crystal; space group; case; functional; remark; result; experiment
tetragonal CuCo2Ti; P4/mmm; -; r2SCAN; -; "magnetic polarization J 0.22 T; spin polarisation at the Fermi level -81 %"; -
hexagonal TaN(10-11) surface; P-62m; -; r2SCAN; -; workfunction 4.01 eV; TaN (phase not stated): work function 4.3 eV (film, approximate, gate metal)
orthorhombic Pb3Mg2S3Se2; Imm2; under biaxial strain of -1% in the (001) plane; r2SCAN; -; calculated bandgap energy 0.73 eV; -
RhSi3P3; P21; -; r2SCAN + SOC; -; intrinsic S at T = 900 K (DOS scattering model) -46 μV K⁻¹; -
Na3Ca2TaSe6; C2/m; -; r2SCAN+rVV10; -; V/N 24.2 Å³ per atom; -
triclinic CoGe2F6; P-1; same cell size and shape as CrGe2F6; rev-vdW-DF2; -; "average nearest-neighbor distance 1.917 angstrom; avg. NN distance at the Co site (4 neighbors) 2.038 angstrom"; -
tetragonal Ag4SbSe5; I4/m; -; r2SCAN; -; ρλ figure of merit along the worst transport axis 24.7 ×10⁻¹⁶ Ω m²; -
L12 Rh3Ta; -; +2.4% [001] uniaxial strain; PET-OMAD-S (machine-learned potential); -; V/N 14.3 Å³ per atom; unstrained Rh3Ta (Pm-3m): volume 14.38 Å³/atom (diffraction)
orthorhombic VCuLi2Se2S2; Cmm2; -; r2SCAN, harmonic; -; "min ω_opt(Γ) (r2SCAN, < 0 if imaginary) 60 cm⁻¹; highest zone-centre mode frequency from r²SCAN, neglecting LO–TO splitting 494 cm⁻¹; lowest r2SCAN vibrational frequency among modes that double the unit cell (negative for an imaginary mode) 19 cm⁻¹; frequency of the most unstable phonon mode from r2SCAN (negative, or 0 if all modes are stable) 0 cm⁻¹; highest frequency in the r²SCAN phonon dispersion 494 cm⁻¹; r²SCAN mean phonon frequency 231 cm⁻¹"; -
Ba3Pt4In7; C2/m; -; r2SCAN; -; "plasma energy 3.16 eV; RMS Fermi velocity 4.83 ×10⁵ m/s; electrical resistivity times electron MFP 25.5 ×10⁻¹⁶ Ω m²; lowest free-carrier plasma energy 2.41 eV; maximum plasma energy ħω_p 4.15 eV; ρλ product along the best axis 15.4 ×10⁻¹⁶ Ω m²"; -
tetragonal AlPd2Sc; P4/mmm; -; r2SCAN; -; "magnitude of the Pd quadrupole coupling constant 38.4 MHz; maximum palladium nuclear quadrupole resonance (NQR) frequency 11.5 MHz; EFG V_zz (Al) -0.75 ×10²¹ V/m²; η of the EFG at Al 0.00; magnitude of the Al quadrupole coupling constant 2.66 MHz; maximum aluminum nuclear quadrupole resonance (NQR) frequency 0.797 MHz"; -
orthorhombic Ni3BaO4; Cmmm; -; PBEsol; not the ground state; "N(E) within ~0.2 eV of E_F 0.669 states/eV per atom; spin polarization around the Fermi energy -53.69 %; maximum local spin moment 0.699 μ_B"; -
La2Si2O7(001) grown on Al(100); -; -; r2SCAN+rVV10; this method missed its lab check; high-frequency relative permittivity ε_∞ of the film normal to the interface 3.27; -
Sr5Ta2O10; P21; -; DD-r2SCANH with spin-orbit coupling; -; DD-r²SCANH E_g(min. direct) − E_g(fundamental) 0.02 eV; -
monoclinic C16H24Cl4CuN2; C2; -; r2SCAN+rVV10; -; elastic modulus c46 1.8 GPa; -
Ho2Ni2Pb; Cmmm; -; r2SCAN; -; "r.m.s. band velocity at the Fermi level 0.55 ×10⁶ m/s; logarithmic moment ω_ln of the Eliashberg function 10 meV; Allen–Dynes root-mean-square phonon frequency ω_2 13 meV; λ⟨ω²⟩ 69 meV²; energy below which phonons contribute 50% of the EPC constant λ 10 meV; maximum phonon energy 26 meV"; -
ScxTi1−xPd2In (x = 0.25); Fm-3m; random alloy; r2SCAN; -; V/N 16.6 Å³ per atom; -
monoclinic SnAg2BaSe2S2; C2; -; r2SCAN+rVV10 and r2SCAN; -; "Froehlich coupling parameter of the electron polaron 1.00; binding energy of the electron polaron 20 meV; polaron-renormalized electron effective mass 0.33 m_0; dimensionless Fröhlich hole–phonon coupling constant 1.20; E_bind of the hole polaron 24 meV; polaron mass for holes 0.51 m_0"; -
rhombohedral Ag2PtBa; R3m; -; r2SCAN; -; "plasma energy 4.51 eV; RMS Fermi velocity 7.08 ×10⁵ m/s; electrical resistivity times electron MFP 18.0 ×10⁻¹⁶ Ω m²; lowest free-carrier plasma energy 2.84 eV; maximum plasma energy ħω_p 5.14 eV; ρλ product along the best axis 14.1 ×10⁻¹⁶ Ω m²"; -
orthorhombic AlGaScN3; Imm2; +0.75% [010] uniaxial strain; PBEsol; -; lowest optical-branch frequency at the BZ center (negative for an imaginary mode) 124.9 cm⁻¹; -
orthorhombic Sn11Ca7Li5; Cmcm; -; r2SCAN; -; "ε_2^inter(3 eV) 13; ε_2^inter(5 eV) 6.3"; -
α-W2ZrO8; -; -; G0W0 with spin-orbit coupling; -; calculated bandgap energy 5.96 eV; band gap 4.0 eV (powder)
trigonal YbI2; P-3m1; at 300 kelvin; r2SCAN+rVV10; -; "upper cut-off frequency enclosing 50% of the integrated spectral thermal conductivity κ(ω) 29 cm⁻¹; upper cut-off frequency enclosing 90% of the integrated spectral thermal conductivity κ(ω) 53 cm⁻¹"; -
CaBiO3; P21/c; -; HSE06; -; V/N 14.3 Å³ per atom; -
Na5ReN4; Pmmn; -; r2SCAN; -; "density of states effective mass for electrons 1.4 m_0; N_C (300 K) 4.3e+19 per cm³; splitting between the lowest and second-lowest conduction bands 0.43 eV; hole eff. mass 3.1 m_0; hole density-of-states effective mass 2.9 m_0; effective valence band density of states (300 K) 1.3e+20 per cm³"; -
monoclinic KNiFeP2O8; P2_1/c; -; r2SCAN+U shifted to the HSE06 gap; -; "optical absorption edge at 1 μm⁻¹ (direct transitions only) 3.79 eV; calculated absorption onset relative to the band gap 0.14 eV; optical absorption edge at 10 μm⁻¹ (direct transitions only) 4.00 eV; α_dir(589 nm) 0.00 per μm; ideal solar cell efficiency η (thickness L = 0.5 μm, direct absorption) 0.4 %"; -
orthorhombic NbZr3C4; Cmmm; boron replacing carbon (next to 2 Nb and 4 Zr), 4.17% B substitution; optB88-vdW; -; N(E) within ~0.4 eV of E_F 0.237 states/eV per atom; -
orthorhombic CuPd6Mg5; Immm; -; r2SCAN; -; "Pd 4d partial density of states at the Fermi level per eV per Pd atom 0.17; Cu 3d partial density of states at the Fermi level per eV per Cu atom 0.11"; -
orthorhombic AlIr2LaB; Cmcm; -; r2SCAN; -; "free-carrier plasma energy without interband screening 3.66 eV; lowest unscreened intraband plasma energy over electric-field directions 2.51 eV; lowest-energy plasmon 15.57 eV; absorptance averaged over the solar spectrum in the opaque limit 46 %; luminous transmittance of a 10 nm thick film 28 %; bandwidth of hyperbolic dispersion 0.00 eV"; -
FeB-type TiSi; Pnma; shear strain of +4.5% between the [001] and [010] directions; HSE06; -; "N(E) within ~0.2 eV of E_F 0.197 states/eV per atom; total energy per atom referenced to zero strain 9.597 meV per atom; shearing stress (τ) 4.654 GPa"; -
Ca2FeAl2Si4BO16; P-1; -; r2SCAN+U; -; "elastic modulus c44 84.4 GPa; elastic modulus c55 61.3 GPa; elastic modulus c66 80.4 GPa; elastic modulus c14 -9.6 GPa; elastic modulus c15 -0.6 GPa; elastic modulus c16 -0.2 GPa"; -
monoclinic Mn3Na2Cl8; C2/m; -; r2SCAN+U; -; "energy above the convex hull 6 meV per atom; D_calc 2.60 g/cm³"; -